r2SCAN, at 300 K with vibrations run on tetragonal BaCu2Se2 in I4/mmm finished: equilibrium volume at room temperature (r2SCAN + phonons) = 22.05 Å³/atom [measured: volume = 21.52 Å³/atom (diffraction)]